{"formula": "SrNiIn2", "sg": "Cmcm", "xc": "DFT-r2SCAN", "hull distance [meV per atom]": 86, "cohesion energy [eV atom⁻¹]": 3.19, "DOS at E_F [per eV per atom]": 0.56, "bare electronic specific heat coefficient γ [mJ/(mol K²)]": 5.28, "crystallographic density D_x [g/cm3]": 6.29}
{"formula": "Y8AsTe4S3", "sg": "R-3m", "xc": "r2SCAN+rVV10", "hull distance [meV per atom]": 32, "cohesion energy [eV atom⁻¹]": 5.47, "DOS at E_F [per eV per atom]": 0.27, "bare electronic specific heat coefficient γ [mJ/(mol K²)]": 10.2, "crystallographic density D_x [g/cm3]": 5.72, "E_form (SOC) [eV atom⁻¹]": -1.896}
{"formula": "Fe16SiC4", "sg": "C2/m", "xc": "DFT-r2SCAN", "hull distance [meV per atom]": 103, "cohesion energy [eV atom⁻¹]": 5.18, "DOS at E_F [per eV per atom]": 0.51, "bare electronic specific heat coefficient γ [mJ/(mol K²)]": 25.2, "crystallographic density D_x [g/cm3]": 7.47}
{"formula": "CrPt", "sg": "Pmma", "case": "(001) in-plane biaxial strain of -3%", "xc": "PBEsol+DMFT", "electronic specific-heat coefficient γ [mJ/(mol K²)]": 17.512}
{"formula": "SrMnSbO6", "sg": "P312", "xc": "r2SCAN+U", "S_vib at 50 K [J/(mol K)]": 17.1, "S_vib at 100 K [J/(mol K)]": 54.0, "S_vib at 200 K [J/(mol K)]": 126.0, "S_vib at 298 K [J/(mol K)]": 188.1, "S_vib at 600 K [J/(mol K)]": 324.0, "S_vib at 1000 K [J/(mol K)]": 433.8}
{"formula": "YTiB4", "sg": "Pmmm", "xc": "DFT-r2SCAN", "mean linear thermal expansivity at 300 K [×10⁻⁶ K⁻¹]": 6.152, "Grüneisen parameter at 300 K": 1.369, "C_p at 300 K [J/(mol K)]": 100.56, "298.15 K entropy [J/(mol K)]": 76.38}
{"formula": "CaPt2GaAl", "sg": "I-4m2", "xc": "DFT-r2SCAN", "hull distance [meV per atom]": 35, "cohesion energy [eV atom⁻¹]": 4.98, "DOS at E_F [per eV per atom]": 0.40, "bare electronic specific heat coefficient γ [mJ/(mol K²)]": 4.70, "crystallographic density D_x [g/cm3]": 9.29, "E_form (SOC) [eV atom⁻¹]": -0.982}
{"formula": "Ba2CaTe3", "sg": "P-3m1", "xc": "PET-OMAD-S (machine-learned potential)", "298.15 K entropy [J/(mol K)]": 284.04}
{"formula": "Sc2NTe", "sg": "R-3m", "xc": "DFT-r2SCAN", "hull distance [meV per atom]": 268, "cohesion energy [eV atom⁻¹]": 5.27, "DOS at E_F [per eV per atom]": 0.62, "bare electronic specific heat coefficient γ [mJ/(mol K²)]": 5.88, "crystallographic density D_x [g/cm3]": 5.54, "E_form (SOC) [eV atom⁻¹]": -1.490}
{"formula": "RbBa2(N3)5", "sg": "P2/c", "xc": "DFT-r2SCAN", "Cv (T = 50 K) [J/(mol K)]": 106, "Cv (T = 100 K) [J/(mol K)]": 203, "Cv (T = 200 K) [J/(mol K)]": 275, "Cv (T = 298 K) [J/(mol K)]": 311, "Cv (T = 600 K) [J/(mol K)]": 373, "Cv (T = 1000 K) [J/(mol K)]": 409}
{"formula": "germanium (Ge)", "sg": "P42/mnm", "xc": "DFT-PBEsol", "wavenumber of the lowest-lying optical phonon at the Brillouin zone centre (negative if imaginary) [cm-1]": 53.82, "mean linear thermal expansivity at 300 K [×10⁻⁶ K⁻¹]": 5.872, "Grüneisen parameter at 300 K": 0.666, "C_p at 300 K [J/(mol K)]": 23.27, "298.15 K entropy [J/(mol K)]": 33.12, "lab value": "Ge (Fd-3m): linear thermal expansion coefficient 5.8 10⁻⁶/K (300 K), Grüneisen parameter 0.76 (high-temperature value, thermal expansion), heat capacity 23.5 J/(mol K) (293 K), standard entropy 31.1 J/(mol K) (298.15 K, evaluated compilation)"}
{"formula": "Ir3Te2Se4", "sg": "C2/m", "xc": "DFT-r2SCAN", "hull distance [meV per atom]": 25, "cohesion energy [eV atom⁻¹]": 4.37, "DOS at E_F [per eV per atom]": 0.25, "bare electronic specific heat coefficient γ [mJ/(mol K²)]": 5.22, "crystallographic density D_x [g/cm3]": 9.88, "E_form (SOC) [eV atom⁻¹]": -0.360}
{"formula": "ordered Ag3In0.5Ga0.5", "sg": "P4/mmm", "xc": "DFT-r2SCAN", "hull distance [meV per atom]": 29, "cohesion energy [eV atom⁻¹]": 2.81, "DOS at E_F [per eV per atom]": 0.28, "bare electronic specific heat coefficient γ [mJ/(mol K²)]": 2.64, "crystallographic density D_x [g/cm3]": 9.78}
{"formula": "Rb3KMg2F9", "sg": "P-3m1", "xc": "DFT-r2SCAN", "hull distance [meV per atom]": 65, "cohesion energy [eV atom⁻¹]": 4.07, "DOS at E_F [per eV per atom]": 0.81, "bare electronic specific heat coefficient γ [mJ/(mol K²)]": 28.6, "crystallographic density D_x [g/cm3]": 3.58}
{"formula": "rutile germanium dioxide (GeO2)", "sg": "P42/mnm", "xc": "a learned potential, harmonic, at constant volume, without any electrons' part, on a structure that the potential relaxed and DFT didn't", "harmonic vibrational heat capacity at T = 298 K using a machine-learning force field (MLFF) [J/(mol K)]": 49.2, "lab value": "heat capacity 50.166 J/(mol K) (tetragonal, 298 K)"}
{"formula": "NiCo3B2", "sg": "Fmm2", "xc": "PBEsol+DMFT", "electronic specific-heat coefficient γ [mJ/(mol K²)]": 31.542}
{"formula": "zinc-blende SnC", "sg": "F-43m", "xc": "DFT-PBEsol", "mean linear thermal expansivity at 300 K [×10⁻⁶ K⁻¹]": 4.129, "Grüneisen parameter at 300 K": 0.868, "C_p at 300 K [J/(mol K)]": 37.04, "298.15 K entropy [J/(mol K)]": 40.32}
{"formula": "Ge46In16Se38 glass", "xc": "r2SCAN+rVV10", "remark": "a learned potential made the glass", "S_vib(300 K) [k_B per atom]": 4.82, "energy of zero-point motion [meV per atom]": 26.1}
{"formula": "ZrNbNi2Si4", "sg": "P4mm", "xc": "PBEsol+DMFT", "electronic specific-heat coefficient γ [mJ/(mol K²)]": 18.304}
{"formula": "ScPd5Zn4", "sg": "P4/mmm", "xc": "DFT-r2SCAN", "hull distance [meV per atom]": 34, "cohesion energy [eV atom⁻¹]": 3.69, "DOS at E_F [per eV per atom]": 0.29, "bare electronic specific heat coefficient γ [mJ/(mol K²)]": 6.7, "crystallographic density D_x [g/cm3]": 9.47}
{"formula": "anti-CdI2-type silver subfluoride (Ag2F)", "xc": "DFT-r2SCAN", "hull distance [meV per atom]": 0.0, "cohesion energy [eV atom⁻¹]": 3.05, "DOS at E_F [per eV per atom]": 0.11, "bare electronic specific heat coefficient γ [mJ/(mol K²)]": 0.78, "crystallographic density D_x [g/cm3]": 8.77, "lab value": "Sommerfeld coefficient 0.621 mJ/(mol K²), density 8.6 g/cm³ (hexagonal)"}
{"formula": "SnV4O12", "sg": "C2", "xc": "DFT-r2SCAN", "S_vib at 50 K [J/(mol K)]": 39, "S_vib at 100 K [J/(mol K)]": 105, "S_vib at 200 K [J/(mol K)]": 238, "S_vib at 298 K [J/(mol K)]": 347, "S_vib at 600 K [J/(mol K)]": 588, "S_vib at 1000 K [J/(mol K)]": 789}
{"formula": "Heusler ScCu2In", "sg": "Fm-3m", "xc": "DFT-r2SCAN", "hull distance [meV per atom]": 9, "cohesion energy [eV atom⁻¹]": 3.91, "DOS at E_F [per eV per atom]": 0.36, "bare electronic specific heat coefficient γ [mJ/(mol K²)]": 3.36, "crystallographic density D_x [g/cm3]": 7.40}
{"formula": "Ti6Fe24AlSi17", "sg": "Immm", "xc": "PBEsol+DMFT at 600 K with a fixed double counting", "proportion of states on the magnetic ions at the poorer edge of the DMFT band gap, defined as 0 if the gap is absent or set by a broad band [%]": 0.00, "electronic heat capacity coefficient by DMFT [mJ/(mol K²)]": 10}
{"formula": "Cu2AuF8", "sg": "P-1", "xc": "r2SCAN+rVV10", "S_vib at 50 K [J/(mol K)]": 31, "S_vib at 100 K [J/(mol K)]": 86, "S_vib at 200 K [J/(mol K)]": 192, "S_vib at 298 K [J/(mol K)]": 278, "S_vib at 600 K [J/(mol K)]": 452, "S_vib at 1000 K [J/(mol K)]": 588}
{"formula": "Fe4Pd15Zn", "sg": "P4/mmm", "xc": "DFT-r2SCAN", "hull distance [meV per atom]": 14, "cohesion energy [eV atom⁻¹]": 4.27, "DOS at E_F [per eV per atom]": 0.61, "bare electronic specific heat coefficient γ [mJ/(mol K²)]": 28.8, "crystallographic density D_x [g/cm3]": 10.87}
{"formula": "PrAu2In4", "sg": "Pnma", "xc": "DFT-r2SCAN", "remark": "4f levels left out", "hull distance [meV per atom]": 7, "DOS at E_F [per eV per atom]": 0.28, "bare electronic specific heat coefficient γ [mJ/(mol K²)]": 4.62, "crystallographic density D_x [g/cm3]": 10.16, "E_form (SOC) [eV atom⁻¹]": -0.535}
{"formula": "LaAu2Ge", "sg": "P63/mmc", "xc": "DFT-r2SCAN", "hull distance [meV per atom]": 126, "cohesion energy [eV atom⁻¹]": 4.32, "DOS at E_F [per eV per atom]": 0.53, "bare electronic specific heat coefficient γ [mJ/(mol K²)]": 5.00, "crystallographic density D_x [g/cm3]": 11.11, "E_form (SOC) [eV atom⁻¹]": -0.662}
{"formula": "ZrNi5As", "sg": "P4/mmm", "case": "fixed ZrPd5As cell", "xc": "PBEsol+DMFT", "electronic specific-heat coefficient γ [mJ/(mol K²)]": 17.010}
{"formula": "Ni2AuAl2", "sg": "P4/mbm", "xc": "DFT-r2SCAN", "hull distance [meV per atom]": 74, "cohesion energy [eV atom⁻¹]": 4.45, "DOS at E_F [per eV per atom]": 0.40, "bare electronic specific heat coefficient γ [mJ/(mol K²)]": 4.70, "crystallographic density D_x [g/cm3]": 9.35, "E_form (SOC) [eV atom⁻¹]": -0.474}
{"formula": "Li3U2PuS6", "sg": "C2/m", "xc": "DFT-r2SCAN", "hull distance [meV per atom]": 37, "cohesion energy [eV atom⁻¹]": 4.85, "DOS at E_F [per eV per atom]": 0.21, "bare electronic specific heat coefficient γ [mJ/(mol K²)]": 6.0, "crystallographic density D_x [g/cm3]": 6.04, "E_form (SOC) [eV atom⁻¹]": -1.777}
{"formula": "TlHoS2", "sg": "R-3m", "xc": "r2SCAN+rVV10", "Cv (T = 50 K) [J/(mol K)]": 40.4, "Cv (T = 100 K) [J/(mol K)]": 67.6, "Cv (T = 200 K) [J/(mol K)]": 88.8, "Cv (T = 298 K) [J/(mol K)]": 94.4, "Cv (T = 600 K) [J/(mol K)]": 98.4, "Cv (T = 1000 K) [J/(mol K)]": 99.2}